Computed values

Within PBEsol, barium oxide (BaO) in No. 176 is found to have a lowest ω_opt(Γ) (< 0 if imaginary) of 34.93 cm^-1, an average linear CTE at 300 K of 0.848 ×10⁻⁶ K⁻¹, a Grüneisen constant γ at 300 K of 0.074, a Cp (300 K) of 45.72 J/(mol K) and a third-law entropy at 298.15 K of 70.66 J/(mol K). In experiments on BaO (Fm-3m), the linear thermal expansion coefficient is 12.8 10⁻⁶/K. In experiments on BaO (phase not stated), the standard entropy is 16.8 cal/(mol K) (298 K, nonstoichiometric phase). In experiments on BaO (rock salt, Fm-3m), the Grüneisen parameter is 1.555 (280 K) and the heat capacity is 47.28 J/(mol K) (298 K).
Tm5Sb3 in No. 193 was studied in r²SCAN+rVV10, where its formation energy relative to the convex hull equals 0.0 meV/atom, its N(E_F) equals 0.67 per eV per atom, its bare electronic specific heat coefficient γ equals 12.72 mJ/(mol K²), its ρ_calc equals 9.79 g/cc, its total magnetic moment without the 4f contribution equals 0.74 μB per formula unit and its formation enthalpy with spin-orbit coupling equals -1.041 eV atom⁻¹.
Sb2Te2Se in No. 160 was studied in r²SCAN+rVV10, where its heat capacity C_v at 50 K equals 73.0 J/(mol K), its heat capacity C_v at 100 K equals 106.5 J/(mol K), its heat capacity C_v at 200 K equals 119.5 J/(mol K), its heat capacity C_v at 298 K equals 122.5 J/(mol K), its heat capacity C_v at 600 K equals 124.0 J/(mol K) and its heat capacity C_v at 1000 K equals 124.5 J/(mol K).
Within r²SCAN, Cu2BeSnSe4 in No. 82 is found to have a heat capacity C_v at 50 K of 65.6 J/(mol K), a heat capacity C_v at 100 K of 124.8 J/(mol K), a heat capacity C_v at 200 K of 169.6 J/(mol K), a heat capacity C_v at 298 K of 184.0 J/(mol K), a heat capacity C_v at 600 K of 195.2 J/(mol K) and a heat capacity C_v at 1000 K of 197.6 J/(mol K).
zinc-blende indium arsenide (InAs) in No. 216 was studied in r²SCAN+rVV10, where its 300 K volume equals 28.29 Å^3/atom, its density at 300 K equals 5.57 g/cc, its static bulk modulus equals 60 GPa, its bulk modulus B at 0 K equals 59 GPa, its bulk modulus B at 300 K equals 59 GPa and its C_p(300 K) equals 47.6 J/(mol K). In experiments on InAs (F-43m), the volume is 27.79 Å³/atom (diffraction), the density is 5.667 g/cm³ (zincblende), the bulk modulus is 57.94 GPa and the heat capacity is 47.8 J/(mol K) (300 K).
Within r²SCAN, LaIr2SnP in P4/nmm is found to have a formation energy relative to the convex hull of 8 meV/atom, a cohesive energy per atom of 5.90 eV atom⁻¹, a N(E_F) of 0.33 per eV per atom, a bare electronic specific heat coefficient γ of 3.85 mJ/(mol K²), a ρ_calc of 11.37 g/cc and a formation enthalpy with spin-orbit coupling of -0.922 eV atom⁻¹.
HfNbCSb in No. 186 was studied in PBEsol+DMFT, where its Sommerfeld coefficient γ equals 2.648 mJ/(mol K²).
Within r²SCAN, Ti4SnC2S in P-6m2 is found to have a formation energy relative to the convex hull of 0.0 meV/atom, a cohesive energy per atom of 6.14 eV atom⁻¹, a N(E_F) of 0.45 per eV per atom, a bare electronic specific heat coefficient γ of 8.48 mJ/(mol K²), a ρ_calc of 5.56 g/cc and a formation enthalpy with spin-orbit coupling of -1.115 eV atom⁻¹.
Ta3Ni7 in P-1 was studied in r²SCAN, where its formation energy relative to the convex hull equals 21 meV/atom, its cohesive energy per atom equals 5.95 eV atom⁻¹, its N(E_F) equals 0.63 per eV per atom, its bare electronic specific heat coefficient γ equals 14.8 mJ/(mol K²), its ρ_calc equals 12.72 g/cc and its formation enthalpy with spin-orbit coupling equals -0.314 eV atom⁻¹.
Ti6Co7Ga16 in No. 139 was studied in r²SCAN, where its formation energy relative to the convex hull equals 67 meV/atom, its cohesive energy per atom equals 4.02 eV atom⁻¹, its N(E_F) equals 0.50 per eV per atom, its bare electronic specific heat coefficient γ equals 33.9 mJ/(mol K²) and its ρ_calc equals 7.52 g/cc.
WPt6Cu in No. 123 was studied in r²SCAN, where its formation energy relative to the convex hull equals 29 meV/atom, its cohesive energy per atom equals 5.99 eV atom⁻¹, its N(E_F) equals 0.58 per eV per atom, its bare electronic specific heat coefficient γ equals 10.96 mJ/(mol K²), its ρ_calc equals 19.83 g/cc and its formation enthalpy with spin-orbit coupling equals -0.225 eV atom⁻¹.
Within PBEsol+DMFT, ZnNi in R-3m is found to have a Sommerfeld coefficient γ of 4.494 mJ/(mol K²).